Computed values

With DFT (r2SCAN), we obtain for orthorhombic Li2PbCuF8 (space group Cmmm, no. 65) an electron effective mass along the a axis of 0.90 m₀, an electron effective mass me* along the c direction of 1.3 m₀ and an electron effective mass me* along the b direction of 2.0 m₀.
With r2SCAN+U, we obtain for triclinic Lu2Cu(SO4)2(TeO3)2 (space group P-1, no. 2) a Lu 5d orbital occupancy per atom of 1.2, a normalized first moment of the occupied Lu 5d projected density of states about the VBM of -3.76 eV, a Lu 4f orbital occupancy per atom of 14, a normalized first moment of the occupied Lu 4f projected density of states about the VBM of -2.01 eV, a Cu 3d orbital occupancy per atom of 9.2 and a normalized first moment of the occupied Cu 3d projected density of states about the VBM of -3.02 eV.
Calculations on tetragonal La5InS8 (space group I-4, no. 82) with DFT (r2SCAN) yield a static dielectric constant of 29.2.
With DFT (r2SCAN), we obtain for Sc2MnGa5 (space group I4/mmm) a cell volume per atom of 16.9 Å³ per atom.
When Ge (diamond, Fd-3m) is measured, the bulk modulus is 77.2 GPa (298 K). Calculations on Ge (space group I41/a) with DFT (r2SCAN) yield a bulk modulus B of 64 GPa.
Calculations on monoclinic C7H6Cl4N2O2 (space group Cc, no. 9) with r2SCAN with spin–orbit coupling yield a spin splitting of the valence band of 0.00 meV and a SOC-induced conduction-band spin splitting of 0.00 meV.
With DFT (r2SCAN), we obtain for tetragonal BaMgIrAl2 (space group P4/mmm, no. 123) a logarithmic derivative of the magnetic moment with respect to volume of 3.47 and an incompressibility K of 70.9 GPa.
With r2SCAN+rVV10, we obtain for triclinic C15H12N4OS (space group P-1, no. 2) a bulk modulus B of 14 GPa.
Calculations on tetragonal YbPdPtPb (space group P4/mmm, no. 123) (3/3 superlattice) with MACE-MPA-0 (machine-learned potential) yield a cell volume per atom of 20.5 Å³ per atom.
With DFT (r2SCAN), we obtain for La2Pd6B (space group P-3m1) a lanthanum 5d density of states at the Fermi energy per eV per lanthanum atom of 0.28, a lanthanum 4f density of states at the Fermi energy per eV per lanthanum atom of 0.029, a palladium 4d density of states at the Fermi energy per eV per palladium atom of 0.090 and a boron 2p density of states at the Fermi energy per eV per boron atom of 0.27.
Calculations on triclinic CuC6H8O4·2H2O (space group P-1, no. 2) with r2SCAN+rVV10 yield a shear modulus of 15.2 GPa, an E of 39.6 GPa, a Poisson's ratio (μ) of 0.31, a mass density of 2.05 g/cm3, an incompressibility K of 21.2 GPa and a universal anisotropic index of 9.2.
Calculations on orthorhombic Sr2MgSb2 (space group Cmc21, no. 36) with r2SCAN and r2SCAN+rVV10 yield a highest infrared-active longitudinal optical mode frequency of 272 cm⁻¹.
Calculations on cubic CoNi3Si8 (space group Pm-3m, no. 221) with DFT (r2SCAN) yield a perceptual lightness L* of 69, an a* coordinate in CIELAB color space of -1, a b* of -8 and a colour coordinate C* (CIELAB) of 9.
Calculations on cubic PtAl (100)/monoclinic Pd7Se2 (10-1) with r2SCAN+rVV10 yield a separation work of 2.86 J/m^2, a minimum interfacial distance of 2.43 Å and a Φ(PtAl) − Φ(Pd7Se2) of -0.49 eV.
Calculations on cubic Laves phase ThIr2 with DFT (r2SCAN) (remark: has imaginary modes; without LO-TO splitting) yield a highest-frequency Γ mode without LO–TO splitting of 206 cm⁻¹.
With DFT (r2SCAN), we obtain for hexagonal Zr3RuAl3Si2 (space group P-62m, no. 189) a zirconium 4d density of states at the Fermi energy per eV per zirconium atom of 1.04, a ruthenium 4d density of states at the Fermi energy per eV per ruthenium atom of 0.54, an aluminum 3p density of states at the Fermi energy per eV per aluminum atom of 0.17 and a silicon 3p density of states at the Fermi energy per eV per silicon atom of 0.10.
With r2SCAN+U, we obtain for rhombohedral BaCo3V2O8(OH)2 (space group R-3m, no. 166) an effective mass of holes in the a–b plane of 6.0 m₀.
Calculations on tetragonal TaPd6Sn (space group P4/mmm, no. 123) with DFT (r2SCAN) yield a tantalum 5d density of states at the Fermi energy per eV per tantalum atom of 0.90, a palladium 4d density of states at the Fermi energy per eV per palladium atom of 0.23, a tin 5s density of states at the Fermi energy per eV per tin atom of 0.013 and a tin 5p density of states at the Fermi energy per eV per tin atom of 0.81.
With DFT (r2SCAN), we obtain for Ba3Bi4O12 (space group Im-3m) a bulk modulus B of 122 GPa.
With hybrid DFT (HSE06), we obtain for monoclinic SrSe2 (space group C2/c, no. 15) a theoretical minimum direct band gap of 1.49 eV and a theoretical SOC-corrected band gap of 1.41 eV.
In experiments on ScBO3 (R-3c), the bulk modulus is 166 GPa (synchrotron powder XRD in a diamond anvil cell at room temperature). With DFT (r2SCAN), we obtain for calcite-type ScBO3 (space group R-3c, no. 167) a pressure coefficient of the band gap dE_g/dP of 26.7 meV/GPa, a theoretical slope of Eg versus the natural logarithm of volume of -4.55 eV, a theoretical volume deformation potential of the minimum direct band gap of -4.55 eV and an incompressibility K of 170 GPa.
With DFT-PBEsol, we obtain for Ba2SnSbO6 (space group Fm-3m) (remark: without LO-TO splitting) a highest-frequency Γ mode without LO–TO splitting of 512 cm⁻¹.
Calculations on Cs2CdBr4 (space group Pnma) with r2SCAN+rVV10 yield an energy separation between the two highest valence bands of 0.00 eV.
With r2SCAN shifted to the HSE06 gap with spin–orbit coupling, we obtain for monoclinic Pb2HgO2I2 (space group C2/m, no. 12) a principal refractive index at 589 nm (axis nearly normal to the ab plane) of 2.62, a refractive index along the b axis at 589 nm of 2.73 and a RI at 589 nm (vibration direction 4° from a) of 2.93.